| Crystal | Space group | System | experiment | Theory | Remark | Result |
|---|---|---|---|---|---|---|
| amorphous Sb20As6Se44Te30 | - | - | - | r2SCAN+rVV10 | a learned potential made the glass | volumetric mass density 5.273 g/cm^3; elastic modulus 19.2 GPa; average nearest-neighbor bond length 2.655 Å; energy of formation -0.0424 eV per atom |
| Cu$_2$O$_6$Se$_3$ | P$\bar{1}$, #2 | - | - | hybrid DFT (HSE06) | - | theoretical band gap 0.71 eV |
| Au$_2$CuF$_{12}$ | C2/c, #15 | - | - | r2SCAN+U | - | magnetic moment per atom 0.07 μB/atom |
| K2PmSmTe4 | P2/m | - | - | r2SCAN+rVV10 shifted to the HSE06 gap | - | long-wavelength limit of the optical refractive index n$_∞$ 2.52; high-frequency dielectric constant ε$_∞$ 6.35; real part of the complex refractive index at 589 nm 2.87; long-wavelength refractive-index anisotropy 0.187; refractive-index anisotropy at 589 nm 0.358; lowest photon energy with direct absorption coefficient α$_{dir}$ ≥ 1 μm⁻¹ 2.66 eV |
| YAuO2 | P63/mmc | (20-21) surface | - | DFT (r2SCAN) | may be polar | γ$_{surf}$ 1.04 J m-2 |
| FrHgCmSe$_3$ | Cmcm, #63 | - | - | r2SCAN+rVV10 | - | maximum spin moment within an atomic sphere 6.75 Bohr magnetons; stabilization energy of the best altermagnetic state over the best competing magnetic state -4.7 meV per magnetic atom |
| Cs3NdSb2O6 | P-3m1 | - | - | DFT (r2SCAN) | - | hole effective mass m$_h$* in the (001) plane 1.1 m_0; effective hole mass along the crystallographic c axis 1.9 m_0 |
| Ir$_{12}$MnRh$_3$ | P4/mmm, #123 | - | - | DFT (r2SCAN) | - | density of states at the Fermi level with spin-orbit coupling 0.90 per eV per atom; cohesive energy E$_c$ including the spin-orbit interaction 6.05 eV per atom |
| tetragonal MnPt (001)/cubic ZnSe (100) | - | - | - | r2SCAN+rVV10 | - | shortest interatomic distance across the interface 2.48 Å; interface dipole barrier -1.75 eV |
| FeO$_6$ScTe | P4$_2$nm, #102 | - | - | r2SCAN+U | - | bulk modulus B$_0$ 195 GPa |
| B$_2$IrTi$_2$ | P4/mbm, #127 | - | - | DFT (r2SCAN) | - | modulus of rigidity 195 GPa; Young's modulus E 468 GPa; ν 0.20; ρ$_{calc}$ 9.29 g/cm^3; bulk modulus 259 GPa; universal elastic anisotropy index 0.14 |
| strontium silicofluoride | R$\bar{3}$m, #166 | - | - | DFT (r2SCAN) | - | energy spacing of the two uppermost valence bands 0.63 eV |
| Cl$_6$InSnTi | C2, #5 | - | - | r2SCAN+U+rVV10 | - | magnitude of the Ti spin magnetic moment with spin-orbit coupling 0.83 Bohr magnetons; net spin moment with SOC 1.00 μB per formula unit |
| KN$_2$V | Fd$\bar{3}$m, #227 | fixed RbVN$_2$ cell | - | hybrid DFT (HSE06) | - | theoretical band gap 1.29 eV |
| amorphous Ta51Ba25Si17Zr7 oxide | - | - | - | r2SCAN+rVV10 | a learned potential made the glass; this method failed its lab check; its conductivities tend to be low | κ$_{AF}$(100 K) 0.318 W/m-K; κ$_{AF}$(150 K) 0.411 W/m-K; κ$_{AF}$(200 K) 0.477 W/m-K; κ$_{AF}$(250 K) 0.526 W/m-K; κ$_{AF}$(400 K) 0.609 W/m-K; κ$_{AF}$(500 K) 0.637 W/m-K |
| VMo2S3Se3 | P3m1 | - | - | DFT (PBEsol) | - | spin polarization near the Fermi level -9.61 % |
| CdI$_4$Na$_2$ | I$\bar{4}$2m, #121 | - | - | hybrid DFT (HSE06) | - | lowest zone-center optical phonon frequency (negative if imaginary) 19.92 cm-1 |
| L12 MnZn3 | Pm-3m | (110) surface, ending in half a plane of MnZn over 2 Zn | - | DFT (r2SCAN) | - | E$_{vac}$ − E$_F$ 4.30 eV |
| B4 zinc monoxide | - | - | band gap 3.37 eV (powder, 10 K, photoluminescence) | M06-2X | - | theoretical band gap 6.04 eV |
| BeSb$_2$Si | I$\bar{4}$2d, #122 | - | - | PET-OMAD-S (machine-learned potential) | - | cell volume per atom 24.1 A^3/atom |
| LaSc$_{0.5}$Ga$_{0.5}$O$_3$–BiSc$_{0.75}$Al$_{0.25}$O$_3$ heterointerface on a (001) SrTiO$_3$ substrate | - | - | - | a dielectric-dependent hybrid + SOC | this method failed a lab check: barrier for electrons | CBO (BiSc0.75Al0.25O3 relative to LaSc0.5Ga0.5O3) -2.197 eV |
| Fm-3m BaO(100) on F-43m ZnTe(110), fit 2 | - | - | - | r2SCAN+rVV10 with HSE06 band edges | - | VBO (BaO relative to ZnTe) -0.0507 eV; CBO (BaO relative to ZnTe) 1.14 eV |
| Mg$_2$O$_4$Pb | Pbam, #55 | - | - | hybrid DFT (HSE06) | - | theoretical E$_g$ (direct) 2.96 eV |
| CoIr$_2$Si | Cmcm, #63 | - | - | DFT (r2SCAN) | - | μ$_{0M}$ 0.52 T; spin polarization P at the Fermi energy -5 % |